Simulation summary

According to revTPSS, magnesium metasilicate ilmenite has a volume of 9 A^3/atom. Experiment gives MgSiO3 (R-3) a volume of 8.75 Å³/atom (diffraction). At the r2SCAN+rVV10 level, the scandium indium sulfide ScIn3S6 (Pmm2) shows a volume of 23 A^3/atom.